First-principles data

* BaMnFeF7 (space group P21/c): r2SCAN+U total magnetic moment per atom 0.00 Bohr magnetons per atom
* Sc2Ni3 (space group Cmce): r2SCAN+rVV10 ΔHf -0.43 eV/atom
* LaRh2PtB (space group P4/mmm): r²SCAN N(EF) with SOC 0.13 per eV per atom, cohesion energy calculated with SO coupling 5.93 eV/atom
* Tl2BaTe2 (space group R-3m), temperature: 300: HSE06+D3 BTE-predicted c-direction phonon thermal conductivity κph at 300 K in HSE06 1.01 W/(m K)
* LaSc2Ag (space group P4/mmm): r²SCAN unscreened Drude ħω_p 3.46 eV, minimum principal-axis bare plasma energy ħω_p,min 1.55 eV, position of the lowest plasmon resonance 11.21 eV, localized surface plasmon resonance quality factor −ε1/ε2 at 633 nm 0.10, fraction of incident sunlight absorbed by an opaque specimen 38 %, T_vis of a 10 nm film 23 %
* nickeline (NiAs) (space group P63/mmc): r²SCAN exothermicity of reaction with solid S 0.64 eV per S atom, first-step sulfur uptake by weight of starting material 12.0 %
* Mn3O2F4 (space group P42/mnm): r2SCAN+U and HSE06 εs 8.1
* TiNb3VTe2Se6 (space group P63/mmc), double counting: fixed, kelvin: 600: PBEsol+DMFT at 600 K with a fixed double counting magnetic-ion share of the DMFT DOS at the gap edge where that share is smaller (0 if gapless or if a wide band sets the gap) 0.00 %
* Cu3Al5 (space group P-6m2), keeping the Ag3Al5 lattice: BEEF-vdW N(E) within ~0.2 eV of EF 0.366 states/eV per atom
* ScPdP (space group Pnma): MACE-MPA-0 (machine-learned potential) Voigt–Reuss–Hill shear modulus 67.15 GPa, aggregate Young's modulus Y (VRH) 174.2 GPa, isotropic Poisson ratio (VRH) 0.297, longitudinal acoustic velocity (polycrystalline average) 6.078 km s⁻¹, polycrystalline transverse sound velocity 3.267 km s⁻¹, Debye temperature from elastic constants 430.6 K
* Ta (space group Im-3m): r²SCAN average volume per atom 18.1 Å3/atom [expt.: volume 18.06 Å³/atom (diffraction)]
* AgCdHgBSe4 (space group I-4), +3% [100] uniaxial strain, lateral dimensions fixed: HSE calculated bandgap energy 0.80 eV
* P63mc CdS(11-20) on Pm-3m Na3OCl(100): r2SCAN+rVV10 with HSE06 band edges valence band lineup (CdS measured from Na3OCl) 0.361 eV, conduction band lineup (CdS measured from Na3OCl) -1.11 eV
* WMoSeS3 (space group P3m1): r2SCAN+SOC (remark: The undoped crystal's own electrons and holes change the coefficient by 10 μV/K or more up to 10¹⁹ per cm³ at 900 K, and the second set's often at heavier doping and lower temperature too. Those values hang on the gap, and on giving electrons and holes the same relaxation time. r2SCAN usually makes a gap too narrow. HSE06 gives these bands a gap of 1.08 eV) intrinsic carrier conc. (T = 600 K) 4e+16 cm⁻³, intrinsic carrier conc. (T = 900 K) 9.2e+17 cm⁻³
* CdTe, +2% strain applied along the [001] axis: GGA-PBEsol lowest Γ-point phonon frequency excluding acoustic modes (imaginary reported as negative) 139.9 1/cm, mean κ_lat (T = 300 K) 6.786 W/(m K), in-plane (⊥ c) lattice thermal conductivity at 300 K 6.672 W/(m K), phonon thermal conductivity along the c-axis at 300 K 7.012 W/(m K), mean phonon thermal conductivity κph at 300 K, excluding phonon-isotope scattering 6.952 W/(m K) [expt.: unstrained CdTe (F-43m): thermal conductivity 7.5 W/(m K) (300 K), thermal conductivity 6.3 W/(m K); unstrained CdTe (zincblende, F-43m): thermal conductivity 0.0628 W/(cm K) (approximate)]
* C30H34O8 (space group C2): r2SCAN+rVV10 electron density-of-states effective mass 8.4 mₑ, effective DOS Nc (T = 300 K) 6.1e+20 cm⁻³, energy separation to the next conduction band 0.01 eV, effective mass (holes) 7.5 mₑ, mh* (DOS) 7.3 mₑ, effective density of states in the valence band at 300 K 4.9e+20 cm⁻³